First-principles data

Within PBEsol, ordered Cd0.375Zn0.625Se0.5Te0.5 [R3m, #160] ([0001] axis strained uniaxially by -2.25%) is found to have a mean atomic volume of 27 Å³/atom.

Within PBEsol, Ni2AuIn2 [P3m1, #156] is found to have a mean atomic volume of 17 Å³/atom.

C26H36N2O2 [P-1, #2] was studied in r2SCAN+rVV10, where its mean atomic volume equals 8 Å³/atom.

Within r2SCAN+rVV10, TiCu4As2P2 [R-3m, #166] is found to have a mean atomic volume of 16 Å³/atom.

Hg3Be5S7Se [P3m1, #156] was studied in PBEsol, where its mean atomic volume equals 18 Å³/atom.

Within PET-OMAD-S (machine-learned potential), Ag2TiS3 [Cc, #9] is found to have a mean atomic volume of 21 Å³/atom.

Within r2SCAN, IrCuB [Fdd2] is found to have a mean atomic volume of 12 Å³/atom. Measurements on it find a volume of 11.74 Å³/atom (diffraction).

BiSbTe [Pnma, #62] was studied in HSEsol, where its mean atomic volume equals 32 Å³/atom.

Pt2Pd2Fe3Co3 [Pmm2, #25] (superlattice with 1/1 periodicity) was studied in EAM (force field), where its mean atomic volume equals 13 Å³/atom.

AlBP2 [R3m] (at 2 GPa) was studied in r2SCAN, where its mean atomic volume equals 16 Å³/atom.

Within r2SCAN+SOC, V2Ir3Zn [P4/mmm, #123] is found to have a mean atomic volume of 14 Å³/atom.

Within r2SCAN, HfTi4Bi4 [I4/m, #87] is found to have a mean atomic volume of 24 Å³/atom.

CSe2 [P42/mnm] (at 1.5 GPa) was studied in rVV10, where its mean atomic volume equals 26 Å³/atom.

Within r2SCAN, Y2ScH3O3 [Imm2, #44] is found to have a mean atomic volume of 11 Å³/atom.

Within r2SCAN, CaYCoRuSi2 [P-4m2] is found to have a mean atomic volume of 19 Å³/atom.

AgCuO2 [P21/c, #14] was studied in r2SCAN, where its mean atomic volume equals 12 Å³/atom. In the lab, it shows a volume of 11.88 Å³/atom (diffraction).

Within r2SCAN+U, Li3Nb2VO6 [C2/m, #12] is found to have a mean atomic volume of 10 Å³/atom.

MgZnSi2N4 [Pc] was studied in HSE06, where its mean atomic volume equals 10 Å³/atom.

Ba2ThS6 [P42/nmc] was studied in r2SCAN+rVV10, where its mean atomic volume equals 27 Å³/atom. Experiment gives it a volume of 26.68 Å³/atom (100 K, diffraction).

Within r2SCAN, ordered MgTe0.5S0.5 [Cm, #8] is found to have a mean atomic volume of 28 Å³/atom.

ordered InP0.4As0.4Sb0.2 [R3m, #160] was studied in r2SCAN, where its mean atomic volume equals 29 Å³/atom.

Co2NiCuAl4 [Pmm2, #25] was studied in HSE06, where its mean atomic volume equals 12 Å³/atom.

Within AM05, KAuP2 [Cm, #8] is found to have a mean atomic volume of 26 Å³/atom.

Pb5SnS6 [C2/m, #12] was studied in r2SCAN+rVV10, where its mean atomic volume equals 26 Å³/atom.